Calculated properties

| Crystal | Space group | Functional | Energy of formation [eV per atom] | measured |
|---|---|---|---|---|
| potassium niobate | No. 148 | r²SCAN | -2.75 | KNbO3 (orthorhombic perovskite, Amm2): formation enthalpy -1336 kJ/mol (powder, 298 K, oxide melt solution calorimetry with thermochemical cycle) |